We ran DFT-HSE06 on orthorhombic Rb3AuBr2 (rubidium gold bromide) (space group Immm) and found that its unit-cell edge length a is 4.960 Å, its b lattice parameter is 7.029 Å, its c-axis lattice parameter is 14.95 Å, its ρ is 3.907 g cm⁻³, its mean NN distance is 3.488 Å and its average nearest-neighbor distance around Rb (CN = 6) is 3.516 Å.
Experimentally, PbCuAsS3 (Pmn21) has a = 7.636, b = 8.081, c = 8.747 Å (diffraction, on the paper's own axes). When seligmannite (PbCuAsS3) is calculated with DFT-r2SCAN, the unit-cell edge length a is 7.626 Å, the b lattice parameter is 8.162 Å and the c-axis lattice parameter is 8.940 Å.
When a substitutional indium impurity at the aluminum site (14-fold site) in tetragonal Sc-Ti-Ni-Al compound ScTiNi4Al2 (space group P4/mmm) (on 1 of 8 sublattice sites) is calculated with DFT-r2SCAN, the unit-cell edge length a is 4.200 Å, the c-axis lattice parameter is 5.993 Å, the average distance from the dopant site to its 14 nearest neighbors is 2.837 Å and the relative change in volume per atom is 1.426 %.
We ran DFT-r2SCAN on rhombohedral BaCaRu2O8 (barium calcium ruthenium oxide) (space group R-3) and found that its unit-cell edge length a is 5.374 Å and its c-axis lattice parameter is 22.23 Å.
We ran DFT-r2SCAN on Sr6Rh2Ag (space group P-31m) and found that its unit-cell edge length a is 7.471 Å and its c-axis lattice parameter is 7.243 Å.
Measurements on V5O9 (P-1) find a = 5.47 Å (four-circle X-ray diffraction, on the paper's own axes). When Magnéli phase V5O9 (space group P-1) is calculated with DFT-PBE, the unit-cell edge length a is 5.510 Å, the b lattice parameter is 7.055 Å, the c-axis lattice parameter is 8.402 Å and the lattice angle β is 75.23 degrees.
When Co2FeGa (Fm-3m) is measured, a = 5.737 Å (298 K). When Co2FeGa (space group Fm-3m) is calculated with DFT-r2SCAN, the unit-cell edge length a is 5.671 Å.
We ran DFT-r2SCAN on Bi substituting for Sn (site 3 of 3) in Sn5Se7 (space group C2/m) (10% Bi) and found that its unit-cell edge length a is 13.42 Å, its b lattice parameter is 4.047 Å, its c-axis lattice parameter is 12.64 Å, its average distance from the dopant site to its 3 nearest neighbors is 2.814 Å and its relative change in volume per atom is -0.143 %.
When tetragonal ordered InP0.5As0.5 (space group P-4m2) is calculated with DFT-r2SCAN, the unit-cell edge length a is 4.247 Å, the c-axis lattice parameter is 6.006 Å, the ρ is 5.143 g cm⁻³ and the mean NN distance is 2.587 Å.
We ran DFT-r2SCAN on orthorhombic Mn-Fe-Co compound Mn3Fe2Co2 (space group Fmmm) (uniaxially strained by +2.4% along [001]) and found that its unit-cell edge length a is 2.939 Å, its b lattice parameter is 4.195 Å, its c-axis lattice parameter is 29.41 Å, its ρ is 7.225 g cm⁻³, its mean NN distance is 2.480 Å and its shortest center-to-vertex distance in the Co coordination polyhedron is 2.434 Å.
We ran DFT-r2SCAN on trigonal AlSiP (space group P3m1) (biaxially strained by -3% in the (0001) plane) and found that its unit-cell edge length a is 3.744 Å, its c-axis lattice parameter is 9.657 Å, its ρ is 2.438 g cm⁻³, its mean NN distance is 2.310 Å, its shortest center-to-vertex distance in the Si coordination polyhedron is 2.278 Å and its first-shell Si bond distance (max.) is 2.473 Å.
We ran r²SCAN+D3(BJ) on trigonal Zr3S2Se2Te2 (space group P3m1) (P3m1 chemical order, 33% hetero-pairs) and found that its unit-cell edge length a is 3.803 Å, its c-axis lattice parameter is 18.90 Å, its ρ is 5.267 g cm⁻³ and its mean NN distance is 2.679 Å.
When rhombohedral YGaH6 (yttrium gallium hydride) (space group R-3m) (biaxially strained by +1% in the (0001) plane) is calculated with DFT-r2SCAN, the unit-cell edge length a is 4.333 Å, the c-axis lattice parameter is 12.81 Å, the ρ is 3.939 g cm⁻³, the mean NN distance is 1.802 Å, the shortest center-to-vertex distance in the Ga coordination polyhedron is 1.714 Å and the first-shell Ga bond distance (max.) is 1.714 Å.
When monoclinic Hf2TiTe3H6 (space group Cm) is calculated with DFT-PBEsol, the unit-cell edge length a is 6.027 Å, the b lattice parameter is 10.45 Å, the c-axis lattice parameter is 5.279 Å, the ρ is 8.575 g cm⁻³, the mean NN distance is 2.175 Å and the ∠(a, c) of the conventional cell is 112.4 degrees.
Experiment gives HoAu3 (Pmmn) a = 4.966, b = 6.06, c = 5.086 Å (diffraction, on the paper's own axes). We ran DFT-r2SCAN on orthorhombic Ho-Au compound HoAu3 (space group Pmmn) and found that its unit-cell edge length a is 5.001 Å, its b lattice parameter is 6.136 Å and its c-axis lattice parameter is 5.089 Å.
Experiment gives CeCo3B2 (P6/mmm) a = 5.057 Å (298 K). We ran DFT-PBEsol on hexagonal CeCo3B2 (cerium cobalt boride) (space group P6/mmm) and found that its unit-cell edge length a is 4.973 Å and its c-axis lattice parameter is 2.988 Å.